First-principles data

ZrSeS in P-3m1
functional: HSE06 hybrid DFT
theoretical E_g (direct): 2.01 eV

RbTaCl6 in C2/c
functional: HSEsol
theoretical E_g (direct): 3.98 eV
theoretical E_g (with SOC): 3.92 eV
crystallographic density D_x: 3.55 g cm⁻³
energy relative to the most stable decomposition products: -68 meV atom⁻¹

Li3UO4 in C2/m
functional: r2SCAN+U
theoretical E_g (direct): 2.20 eV

MgZnGeTe3 in P3m1
functional: HSE06 hybrid DFT
theoretical E_g (direct): 2.10 eV

KSiBO4 in R3
functional: HSE06 hybrid DFT
theoretical E_g (direct): 7.19 eV

LiCaF3 in Pm-3m
functional: DFT (PBEsol)
theoretical E_g (direct): 6.66 eV

sodium metavanadate in R-3
functional: r2SCAN meta-GGA
theoretical E_g (direct): 2.96 eV
measured: NaVO3 (C2/c): band gap = 3.1 eV (powder, 295 K, diffuse reflectance)

HfSn2SeS5 in P3m1
functional: HSE06 hybrid DFT
theoretical E_g (direct): 2.12 eV

hexagonal gallium phosphide
functional: HSE06 hybrid DFT
theoretical E_g (direct): 2.13 eV
crystallographic density D_x: 4.09 g cm⁻³
energy relative to the most stable decomposition products: 10 meV atom⁻¹
measured: GaP (P63mc): band gap = 2.19 eV (nanostructure, film, 10 K, photoluminescence excitation); GaP (zinc blende, F-43m): density = 4.138 g/cm³

PtGe2O6 in P-31m
functional: HSE06 hybrid DFT
theoretical E_g (direct): 2.74 eV

HgB2O3F in P-3
functional: r2SCAN+rVV10
theoretical E_g (direct): 4.24 eV

LiTlO in R-3m
functional: HSE06 hybrid DFT
theoretical E_g (direct): 2.12 eV

wurtzite-stannite copper zinc germanium sulfide in Pmn2_1
functional: HSE06 hybrid DFT
theoretical E_g (direct): 1.78 eV
measured: smallest direct gap = 2.38 eV (300 K, electrolyte electroreflectance)

LiBaSb in P-6m2
functional: HSE06 hybrid DFT
theoretical E_g (direct): 1.36 eV

P2S2 in P2_1/m
functional: r2SCAN+D4
theoretical E_g (direct): 2.20 eV

Ba2CaPoO6 in R-3
functional: r2SCANh
theoretical E_g (direct): 3.38 eV
theoretical E_g (with SOC): 3.34 eV
crystallographic density D_x: 6.56 g cm⁻³
energy relative to the most stable decomposition products: -79 meV atom⁻¹

uranium nitride bromide in P4/nmm
functional: HSE06 hybrid DFT
theoretical E_g (direct): 1.70 eV

NaVO2(OH)2 in C2
functional: r2SCAN meta-GGA
theoretical E_g (direct): 3.93 eV

beryllium silicon nitride in Pm
functional: HSE06 hybrid DFT
theoretical E_g (direct): 6.14 eV
crystallographic density D_x: 3.28 g cm⁻³
energy relative to the most stable decomposition products: -136 meV atom⁻¹
measured: BeSiN2 (wurtzite, P63mc): density = 3.12 g/cm³ (pycnometric)

MgBeF4 in Cmcm
functional: r2SCAN0
theoretical E_g (direct): 11.18 eV
crystallographic density D_x: 2.73 g cm⁻³
energy relative to the most stable decomposition products: 52 meV atom⁻¹

TaO2I in Cmcm
functional: HSE06 hybrid DFT
theoretical E_g (direct): 1.85 eV

LiHgBr3 in Pnma
functional: HSE06 hybrid DFT
theoretical E_g (direct): 3.31 eV

galena (PbS) in Fm-3m
functional: HSE06 hybrid DFT
theoretical E_g (direct): 0.87 eV
measured: smallest direct gap = 0.41 eV (rocksalt, 300 K, direct)

CuSe2Cl in P2_1/c
functional: HSE06 hybrid DFT
theoretical E_g (direct): 1.65 eV
measured: optical gap = 1.6 eV (single crystal, 298 K, spectral reflectance)

ScUO4 in P2/c
functional: HSE06 hybrid DFT
theoretical E_g (direct): 3.48 eV

Al4CON2 in I-4
functional: HSE06 hybrid DFT
theoretical E_g (direct): 3.25 eV
crystallographic density D_x: 3.16 g cm⁻³

yttrium oxyhydroxide in Pmn2_1
functional: HSE06 hybrid DFT
theoretical E_g (direct): 6.63 eV
crystallographic density D_x: 4.38 g cm⁻³
energy relative to the most stable decomposition products: 28 meV atom⁻¹

LiBeB3N4 in C2
functional: r2SCANh
theoretical E_g (direct): 5.26 eV
crystallographic density D_x: 1.98 g cm⁻³

HgPdI3 in P-1
functional: HSE06 hybrid DFT
theoretical E_g (direct): 1.25 eV

K2TiOF4 in P4mm
functional: HSE06 hybrid DFT
theoretical E_g (direct): 5.91 eV
crystallographic density D_x: 2.60 g cm⁻³

tin(II) iodide in C2/m
functional: HSE06 hybrid DFT
theoretical E_g (direct): 2.39 eV
measured: SnI2 (layered 2H-PbI2 type (1T) monolayer, P-3m1): band gap = 2.9 eV (monolayer, film, scanning tunnelling spectroscopy)

LiZnInP2 in P-4m2
functional: HSE06 hybrid DFT
theoretical E_g (direct): 1.74 eV